r²SCAN run on Mo4BeB3 in Pmm2 finished: states at the Fermi level per eV per atom of its element (Mo 4d) = 0.69, states at the Fermi level per eV per atom of its element (B 2p) = 0.093
r²SCAN+U run on CuMnTeO6 in C2 finished: bulk modulus = 130 GPa
r²SCAN run on Ir₂Si/Si(110) metal-semiconductor junction, with Hf segregation finished: interface energy = -0.84 J/m²
AM05 run on YAgZrS₄ in Imma, As_{S} defect (next to 1 Ag, 2 Y and 1 Zr), 1 of 16 replaced finished: calculated gap between filled and empty levels = 0.000 eV
r²SCAN run on Sb₃O₄F in P2₁/c, 300 K finished: frequency below which heat is carried (50%) = 30 cm-1, frequency below which heat is carried (90%) = 167 cm-1
r²SCAN+U shifted to the HSE06 gap run on ZnCr₂PaO₈ in F222 finished: calculated onset above band gap = 0.06 eV, onset of direct absorption at 10 per μm = 2.20 eV, direct absorption at 589 nm = 0.00 per μm, efficiency of an ideal solar cell 0.5 μm thick by direct absorption = 17.9 %
r²SCAN+rVV10 run on Tl₂SrInCl₅ in Cmc2₁ finished: mean Bader charge (Tl) = 0.73 e, mean Bader charge (Sr) = 1.62 e, mean Bader charge (In) = 0.77 e, mean Bader charge (Cl) = -0.77 e
r²SCAN run on Tl₂CaCdF₆ in P4/mmm finished: distance to the next valence band = 0.23 eV
r²SCAN run on LaRh₂Sn in Pmmn finished: field gradient Vzz (La) = -13.0 ×10²¹ V/m², field gradient's asymmetry (La) = 0.33, quadrupole coupling size (La) = 65.0 MHz, highest NQR line (La) = 13.8 MHz, field gradient Vzz (Rh) = 8.13 ×10²¹ V/m², field gradient's asymmetry (Rh) = 0.52
r²SCAN+U shifted to the HSE06 gap run on Fr₂CoSiO₄ in Cmc2₁ finished: refractive index at long wavelengths = 1.76, electronic permittivity = 3.10, refractive index at 589 nm = 1.79, birefringence at long wavelengths = 0.012, birefringence at 589 nm = 0.015, Abbe number = 42
r²SCAN+SOC run on In₂Te₃ in Cc, conduction-band electrons (remark: The undoped crystal's own electrons and holes change the coefficient by 10 μV/K or more up to 10¹⁸ per cm³ at 900 K, and the second set's often at heavier doping and lower temperature too. Those values hang on the gap, and on giving electrons and holes the same relaxation time. r2SCAN usually makes a gap too narrow. HSE06 gives these bands a gap of 1.03 eV) finished: Seebeck coefficient at 300 K (doping 1e+18 per cm³) = -239 μV/K, Seebeck coefficient at 300 K (doping 1e+19 per cm³) = -96 μV/K, Seebeck coefficient at 300 K (doping 1e+20 per cm³) = -83 μV/K, Seebeck coefficient at 300 K (doping 1e+21 per cm³) = -59 μV/K
TM run on Sb₂O₅ in Cmmm finished: volume = 13.7 Å³ per atom; vs expt.: Sb2O5 (C2/c): volume = 11.37 Å³/atom (diffraction)
r²SCAN+rVV10 run on Zn₂SnO₄ glass (remark: a learned potential made the glass) finished: harmonic heat capacity (500 K) = 0.506 J/(g K), harmonic heat capacity (600 K) = 0.520 J/(g K)
HSE03 run on IrAu₃ in I4/mmm finished: calculated band gap = 0.00 eV
r²SCAN run on ZnS in P3m1 finished: gap slope with pressure = 59.0 meV/GPa, calculated gap slope with log volume = -4.63 eV, calculated least direct gap slope with log volume = -4.63 eV, hydrostatic bulk modulus = 78.5 GPa; vs expt.: ZnS (cubic ZnS type, F-43m): bulk modulus = 76 GPa (mean cation polyhedral modulus, equals crystal's by symmetry); ZnS (phase not stated): pressure slope of the gap = 57 meV/GPa (direct gap)
r²SCAN+rVV10 with HSE06 band edges run on AlP(110) (F-43m)/BP(110) (F-43m) heterostructure finished: valence offset (film less substrate) = -1.15 eV, conduction offset (film less substrate) = -0.832 eV
HSE06 run on EuZnIn in Imm2, -0.8% (001) biaxial strain finished: calculated band gap = 0.00 eV
r²SCAN+rVV10 run on C₃₂H₃₄N₄O₁₀ in P-1 finished: electron density of states mass = 7.7 m_e, effective density of conduction states at 300 K = 5.4e+20 per cm³, distance to the next conduction band = 1.28 eV, hole mass = 22 m_e, hole density of states mass = 13 m_e, effective density of valence states at 300 K = 1.1e+21 per cm³
r²SCAN+SOC run on Tb₃WB₇ in Cmcm (remark: The undoped crystal's own electrons and holes change the coefficient by 10 μV/K or more up to 10²¹ per cm³ at 300 K, up to 10²¹ at 600 K and up to 10²¹ at 900 K, and the second set's often at heavier doping and lower temperature too. Those values, of which some even have their sign reversed, hang on the overlap, and on giving electrons and holes the same relaxation time. r2SCAN can close a real gap. In the DFT code and without spin-orbit coupling, HSE06 gives these bands no gap) finished: undoped Seebeck coefficient (a, 300 K) = -18 μV/K, undoped Seebeck coefficient (a, 600 K) = -4 μV/K, undoped Seebeck coefficient (a, 900 K) = -4 μV/K, undoped Seebeck coefficient (b, 300 K) = 3 μV/K, undoped Seebeck coefficient (b, 600 K) = 7 μV/K, undoped Seebeck coefficient (b, 900 K) = 1 μV/K
r²SCAN+rVV10 with HSE06 band edges run on BaCa5Te6 in C2/m, I on Te's site, site 8j at 0.24 0.33 0.74, in the growth that favours it most (remark: further charges may be stable) finished: formation energy with Fermi level in mid gap = -0.77 eV
r²SCAN+U run on K₂CuHgF₆ in I4/m finished: field gradient Vzz (K) = -1.70 ×10²¹ V/m², field gradient's asymmetry (K) = 0.00, quadrupole coupling size (K) = 2.48 MHz, highest NQR line (K) = 1.24 MHz, field gradient Vzz (Cu) = -21.7 ×10²¹ V/m², field gradient's asymmetry (Cu) = 0.00
r²SCAN run on Ti6MnGa2 in P-62m finished: states at the Fermi level = 0.92 per eV per atom
r²SCAN run on InTa₃Bi₅ in P6/mmm finished: density = 10.71 g/cm³, mean distance to the nearest neighbour = 3.067 Å, lattice constant a = 5.821 Å, lattice constant c = 9.000 Å, mean distance from the Ta site to its 10 nearest neighbours = 2.951 Å
RPBE run on La₄Zn₃Bi₈(101) surface in I-42m finished: adsorption energy of H by RPBE = -0.11 eV
SevenNet-0 (machine-learned potential) run on CaRhCoP₂ in I-4m2 finished: formation energy = -0.91 eV per atom
r²SCAN run on SrPd₂In₂ in I4/mmm finished: mean Bader basin volume (Sr) = 20.1 Å³, mean Bader basin volume (Pd) = 25.0 Å³, mean Bader basin volume (In) = 23.8 Å³
r²SCAN run on CaMgCu₄ in F-43m finished: plasma frequency = 5.76 eV, rms Fermi velocity = 6.05 ×10⁵ m/s, resistivity times mean free path = 9.81 ×10⁻¹⁶ Ω m²
r²SCAN run on CuZn₂AlSe₄ in I-4 finished: volume = 22.1 Å³ per atom
r²SCAN run on Ba₃GaN₃ in P6₃/m finished: nearest neighbours (Ga–N) = 1.91 Å, nearest neighbours (Ba–N) = 2.67 Å
r²SCAN run on Sc₃Bi₂Se(10-10) surface in P6₃/mmc finished: adsorption energy of whole NH3 in r2SCAN = -1.45 eV
r²SCAN run on Sr2YAlS5 in Cmc21, at 600 K finished: median speed (heat carriers along the best direction) = 1.8 km/s, median lifetime (heat carriers along the best direction) = 2.2 ps
LDA run on CuO₂ in P4₂/mnm finished: volume = 9.1 Å³ per atom; vs expt.: CuO2 (Fmmm): volume = 18.93 Å³/atom (diffraction)